Simulation summary

Formula	Space group	experiment	Functional	Remark	Heat of formation [eV/atom]
FeGa4Ge2Sc2	I4/mmm	-	vdW-DF2	doubtful: it includes the strain energy of another functional's geometry	-0.18
Mo3Sc2Si4	Pnma	-	r²SCAN	-	-0.74
ordered SrZn0.25Hg0.75O2	R-3m	-	GGA-PBEsol	-	-1.81
B2 IrSc	-	formation enthalpy -180 kJ/mol (by direct synthesis calorimetry)	r²SCAN, corrected for spin-orbit coupling	-	-1.10
N6W5	P6_3/mcm	-	HSE	-	-0.23
RuSiTa	Pnma	-	DFT-LDA	doubtful: it includes the strain energy of another functional's geometry	-0.67
ordered Sc0.25In0.25Al0.5N	Cmmm	-	r²SCAN	-	-1.03
Hg2TeTl2	R-3m	-	r²SCAN+rVV10	-	-0.19
C10H11FeN4O3S	P-1	-	r²SCAN+rVV10	-	-0.17
C7H6N2	P21	-	rVV10	-	-0.05
Ga4Te2SeS	R3m	-	r²SCAN+rVV10	-	-0.53
ThTeSeI2	C2/m	-	r²SCAN+rVV10	-	-1.25
ordered Hf0.6Ti0.4S2	C2/m	-	r²SCAN	doubtful: it includes the strain energy of another functional's geometry	-1.69
MoN4Na2Si	I-4	-	GGA-PBEsol	-	-0.69
Rb2YUSe4	P2/m	-	r²SCAN+rVV10	-	-1.82
PbHg2SnS4	Pmmm	-	GGA-PBEsol	-	-0.31